Calculated properties

Formula  Space group  Case  Functional  Remark  Result  lab value
ordered W0.25Mo0.75S0.25Se1.75  P3m1, No. 156  6 GPa  GFN1-xTB (tight binding)  without LO-TO splitting  highest zone-center phonon 379 cm-1  -
GaPO4  I-4, No. 82  ε_[110] = +1%, uniaxial  MACE-MPA-0 (machine-learned potential)  -  volume 16.1 Å³/atom  unstrained GaPO4 (P3121): volume 12.60 Å³/atom (173 K, diffraction)
Zn2VN3  Cmc21  C on N's site, site 4a at 0 0.35 0.85  r2SCAN with HSE06 band edges  -  zero phonon line (electron capture at charge 0) 1.41 eV; relaxation energy (electron capture at charge 0) 0.22 eV; mean phonon energy (electron capture at charge 0) 65 meV; emission peak if radiative (electron capture at charge 0) 1.19 eV  -
ordered Hf0.75Zr0.25O2  P1, No. 1  Hf interstitial, under the most favorable growth conditions for the defect  r2SCAN with HSE06 band edges  further charges may be stable  formation energy with Fermi level at valence band top (charge +4) -10.18 eV; formation energy with Fermi level at valence band top (charge +3) -6.16 eV  -
Ba2Pt2Sn  Immm  -  r²SCAN  -  mean Bader charge (Ba) 1.22 e; mean Bader charge (Pt) -1.11 e; mean Bader charge (Sn) -0.21 e  -
Li4MnO3  P63/mmc  -  r2SCAN+U, by a search for non-collinear orders  -  net moment with spins free to turn 0.00 μB per formula unit  -
RbMn2Ti2O7  Imm2, No. 44  -  r2SCAN+U  -  volume 13.1 Å³/atom  -
ordered Cs0.5Na0.5Li2As0.5P0.5  Pmm2, No. 25  -  r²SCAN  -  electron effective mass 0.30 m_e  -
TaRh8  I4/mmm  -  r²SCAN  -  nearest neighbours (Rh–Rh) 2.68 Å; nearest neighbours (Ta–Rh) 2.69 Å  -
Sn4As3  R-3m, No. 166  -  r²SCAN  -  resistivity at 300 K 23.0 μΩ cm  resistivity 34 μΩ cm (single crystal, in the basal plane, 300 K, four-probe)
Sr2Pd6GaSi  C2/m, No. 12  -  r²SCAN  -  states at the Fermi level per eV per atom of its element (Sr 4d) 0.18; states at the Fermi level per eV per atom of its element (Pd 4d) 0.16; states at the Fermi level per eV per atom of its element (Ga 4s) 0.029; states at the Fermi level per eV per atom of its element (Ga 4p) 0.43; states at the Fermi level per eV per atom of its element (Si 3p) 0.50  -
Cs3Pb2PaSe6  C2/m, No. 12  -  r2SCAN+rVV10  -  energy above hull 0.0 meV/atom; cohesive energy 3.97 eV/atom; density 6.13 g/cm³; formation energy with spin-orbit coupling -1.302 eV/atom  -
VMn5Co6  Cmmm, No. 65  -  r2SCAN with spin–orbit coupling  -  orbital moments (spins along b, V) -0.018 μB; orbital moments (spins along c, V) -0.016 μB  -
Hf2NbSi2  P4/mbm  -  r²SCAN  -  density 9.75 g/cm³; energy above competing phases -30 meV/atom; cohesive energy 6.56 eV/atom; states at Fermi level 0.34 per eV per atom  -
HfSe3/In2Se3-oct bilayer  -  -  r2SCAN+rVV10  unreliable, as it has next to no gap  binding energy 14.63 meV/Å²; spacing 3.518 Å; interface dipole -0.295 eV  -
Fm-3m Fe3Si(111) on Fm-3m SrPo(100)  -  -  r2SCAN+rVV10  this method failed a lab check: work of separation  work of separation 1.27 J/m²  -